First-principles data

With PET-OMat-S (machine-learned potential), we obtain for AsS2 [P-3m1] (remark: doubtful: it includes the strain energy of another functional's geometry) an energy of formation of 0.07 eV/atom. With r2SCAN, we obtain for alumina [C2/m, #12] a distance to the next valence band of 0.36 eV. Calculations on Hf3Pd2Cu [P4/mmm, #123] with r2SCAN yield an energy of formation of -0.43 eV/atom. Calculations on a 2D sheet of ordered Hf0.6Ti0.4Se2 with r2SCAN yield an ionization energy of 5.69 eV. With r2SCAN, we obtain for Y2Ga3 [Fdd2] a calculated band gap of 0.00 eV. When SbSI (Pnma) is measured, a = 8.52, b = 4.1, c = 10.13 Å (diffraction, on the paper's own axes). Calculations on paraelectric antimony sulfoiodide with RPBE (remark: it relaxed far from the starting structure) yield a lattice constant a of 11.596 Å, a lattice constant b of 4.226 Å and a lattice constant c of 11.898 Å. With PBEsol+DMFT at 600 K, paramagnetic, we obtain for Co2As2O5 [C2/c] (double counting: following, bands: pbesol, kelvin: 600) a gap of the paramagnet by DMFT of 3.2 eV, a paramagnet's largest lasting local moment along one axis by DMFT of 2.88 μB and a largest instantaneous local moment along one axis by DMFT of 2.91 μB. Calculations on Im-3m K(110) on R-3m RbLaO2(10-14) with r2SCAN+rVV10 (remark: this method failed a lab check: work of separation) yield a work of separation of 0.223 J/m². With r2SCAN+D3(BJ), we obtain for TaNb6VSe4 [I4mm] an energy of formation of -0.60 eV/atom. Calculations on Cs2ClF [R-3m, #166] with r2SCAN+rVV10 yield an electron mass (in the ab plane) of 0.42 m_e and an electron mass (along c) of 0.46 m_e. With r2SCAN, we obtain for Sc6In5Ga [Cmmm, #65] a states at the Fermi level per eV per atom of its element (Sc 3d) of 0.83, a states at the Fermi level per eV per atom of its element (In 5s) of 0.019, a states at the Fermi level per eV per atom of its element (In 5p) of 0.19, a states at the Fermi level per eV per atom of its element (Ga 4s) of 0.024 and a states at the Fermi level per eV per atom of its element (Ga 4p) of 0.19. Calculations on I4/mcm Ta2Si(112) on R-3m GeSb2Te4(0001) with r2SCAN+rVV10 yield a shortest distance across of 2.73 Å and an interface dipole of -0.783 eV. Calculations on Pb2AuI7 [P-1, #2] with r2SCAN+rVV10 yield a shear modulus of 9.2 GPa, a Young's modulus of 23.4 GPa, a Poisson ratio of 0.28, a density of 6.48 g/cm³, a hydrostatic bulk modulus of 16.0 GPa and a universal anisotropy index of 1.2. With r2SCAN, we obtain for the (01-11) surface of Mg3Nb6O11 [P-3m1] (ending in Mg over Nb, from the bulk band edges) a surface electron affinity of 1.89 eV. With r2SCAN, we obtain for Mg14CrCu [P-6m2, #187] an energy of formation of 0.05 eV/atom. Calculations on Ti9SnO20 [C2/m, #12] with an optimally tuned hybrid with spin-orbit coupling yield a calculated band gap of 3.61 eV.